| Compound | Space group | Case | Functional | Remark | Result | measured |
|---|---|---|---|---|---|---|
| Cu2SiTe3 | Pnma | (011) facet | r2SCAN | - | surface energy 0.28 J/m² | - |
| perovskite SrBiO3(10-1)/monoclinic As2Se3(010) heterojunction | - | - | r²SCAN+rVV10 with HSE06 band edges | - | valence offset (film less substrate) -0.183 eV; conduction offset (film less substrate) -1.06 eV | - |
| low-temperature Ru2Ge3 | - | - | r2SCAN | - | gap slope with pressure 1.9 meV/GPa; calculated gap slope with log volume -0.35 eV; calculated least direct gap slope with log volume -0.35 eV; hydrostatic bulk modulus 185 GPa | - |
| Ti6PdPt | Pm-3 | +2.25% biaxial strain in the (110) plane, other dimensions held | PET-OMat-S (machine-learned potential) | without LO-TO splitting | highest zone-center phonon 305 cm⁻¹ | - |
| TaNbPd | P4/nmm | - | r2SCAN | - | bulk modulus 201 GPa | - |
| TiCo | Pm-3m | uniaxial strain ε = -2.4% along [111] | PBEsol | - | density of states within about 0.2 eV of the Fermi level 1.189 states/eV per atom; mean Fermi velocity 3.218 10⁵ m/s; spin polarisation near the Fermi level 6.11 %; magnetocrystalline anisotropy (positive for an easy axis) 0.001 meV/atom; magnetocrystalline anisotropy per volume (positive for an easy axis) 0.017 MJ/m³; orbital moment of the most magnetic element 0.024 μB | - |
| NaInW2O8 | P2/c | - | r²SCAN+rVV10, averaged at 300 K | - | mean hole mass 4.19 mₑ | - |
| monoclinic ZrO2 | P21/c | Al on Zr's site next to Ca on Zr's site | r2SCAN | the host may rearrange around Al_Zr–Ca_Zr(0); the host may rearrange around Al_Zr–Ca_Zr(-1) | transition level above valence band (0/-1) 0.10 eV | - |
| UNiB4 | I4/mmm | - | r2SCAN | - | field gradient Vzz (Ni) -2.53 ×10²¹ V/m²; field gradient's asymmetry (Ni) 0.22; quadrupole coupling size (Ni) 9.92 MHz; highest NQR line (Ni) 5.00 MHz | - |
| Lu2O2Se | P-3m1 | - | r2SCAN | - | nearest neighbours (Lu–O) 2.23 Å; nearest neighbours (Lu–Se) 2.91 Å | - |
| Ca2Ag3AsO6 | C2/m | - | r2SCAN | - | shear modulus 33.2 GPa; Young's modulus 90.2 GPa; Poisson ratio 0.36; density 5.50 g/cm³; hydrostatic bulk modulus 101 GPa; universal anisotropy index 5.6 | - |
| Si2Sn | P4/nmm | - | r2SCAN | - | volume 24.1 Å³ per atom | - |
| CdSnSbP | I2_12_12_1 | at a temperature of 600 K | r²SCAN+rVV10 | - | cubic forces at classical thermal displacements percent of harmonic 27; four phonon percent of heat carrying phonons scattering 28; tunnelling percent of conductivity 4 | - |
| Hf3Co8Pd | R3m | - | r2SCAN | - | sizes of spin moments (with spin-orbit coupling, Hf) 0.29 μB; net spin moment (with spin-orbit coupling) 10.37 μB per formula unit | - |
| rutile GeO2 | P4_2/mnm | N–As complex (N_O–As_Ge) | HSE06 | - | metastable transition level above valence band (+3/+2) 0.41 eV; metastable transition level below conduction band (+3/+2) 3.33 eV | - |
| PbCd2HgSe4 | Ama2 | - | PBEsol | - | formation energy -0.37 eV per atom | - |
| Ba2YMg2Bi4 | C2/m | - | r²SCAN+rVV10 | - | permittivity at 633 nm (ε1) 16; permittivity at 633 nm (ε2) 12 | - |
| Hf4Ir7Ga6 | Im-3m | - | r2SCAN | - | states at the Fermi level 0.74 per eV per atom | - |
| lime (CaO) | - | uniaxial strain ε = +1.2% along [110] | PBEsol | - | volume 13.6 Å³ per atom | unstrained CaO (Fm-3m): volume = 13.91 Å³/atom (diffraction) |
| GaN/In0.375Al0.625N on ZnO(0001) | - | - | HSE06 with spin–orbit coupling | - | calculated first layer's gap 3.04 eV; calculated second layer's gap 2.84 eV | - |
| Ga3Al2N4P | Cm | (010) biaxial strain, ε = +2% | r2SCAN | - | longest distance from P to its first shell of neighbours 2.306 Å; strain normal to the (010) plane -0.935 % | - |
| KSrTiF6 | Imma | - | HSE06 | - | sizes of the largest moments within atomic spheres (Ti) 0.71 μB | - |
| Ti3Cu2Ga | P4/mmm | - | r2SCAN | - | unscreened plasma energy of free electrons 4.28 eV; least unscreened plasma energy over polarisations 2.62 eV; lowest plasmon 14.89 eV; sunlight absorbed by an opaque piece 43 %; daylight through a 10 nm film 26 %; width of hyperbolic range 0.00 eV | - |
| InS | Pnnm | (100) biaxial strain, ε = -0.5% | PBEsol | - | lowest optical phonon at the zone centre (negative if imaginary) 40.26 cm⁻¹; mean electronic relative permittivity 10.36; long-wavelength refractive index (mean over directions) 3.219 | - |